Calculated properties

Formula; Space group; Case; Theory; Volume [Å^3/atom]; experiment
trigonal GaAl2PAs2; P3m1; -; PET-OMAD-S (machine-learned potential); 22.0; -
SnCu3O4; Fmm2; -; GGA-PBEsol; 12.5; -
Ba8Rh2Pt; C2/m; -; r²SCAN+rVV10; 46.3; -
orthorhombic La2S2Te; Immm; -; PET-OMAD-S (machine-learned potential); 35.3; -
tetragonal Ta4Ru; I4/m; -; HISS+SOC; 17.0; -
monoclinic CsCdSnCl5; C2/c; -; r²SCAN+rVV10; 33.6; -
monoclinic Ba3Si4P6; P21/m; -; r²SCAN; 24.4; volume = 23.99 Å³/atom (diffraction)
orthorhombic Be3Sb2P4; P21212; -; r²SCAN+rVV10; 19.4; -
RuSn; P63/mmc; -; HISS; 19.3; -
tetragonal Cr2OsO6; P42/mnm; -; r²SCAN+U; 10.2; -
VCu2Bi; P21/c; -; r²SCAN+rVV10; 17.4; -
tetragonal MgCuSTe; P4/mmm; at 1.5 GPa; MS-B86bl; 19.6; -
orthorhombic Ti6InAl5; Immm; -; r²SCAN; 16.6; -
monoclinic Lu3Cu2AgO6; C2/m; -; SevenNet-0 (machine-learned potential); 15.0; -
tetragonal Na2NiH5; P4/mmm; -; r²SCAN; 10.3; -
orthorhombic Pt5IrSi3; Amm2; -; PET-OMat-S (machine-learned potential); 14.9; -
pyrochlore Sc2Si2O7; Fd-3m; -; r²SCAN; 9.1; Sc2Si2O7 (C2/m): volume = 11.47 Å³/atom (diffraction)
tetragonal Sr2Zn7Al; P-4m2; -; r²SCAN; 20.1; -
Pb2SeS3; Cmmm; -; r²SCAN; 24.7; -
tetragonal TaV2Au2; I4/mmm; -; r²SCAN; 16.2; -
orthorhombic ordered Sn0.625Si0.375; Amm2; -; r²SCAN+SOC; 29.0; -
FeRh4Ge3; P4/mmm; -; r²SCAN; 13.9; -
Ga1.25B0.75Se3; Cc; disordered solid solution; r²SCAN; 22.1; -
LaPO; Cmcm; -; r²SCAN; 19.0; -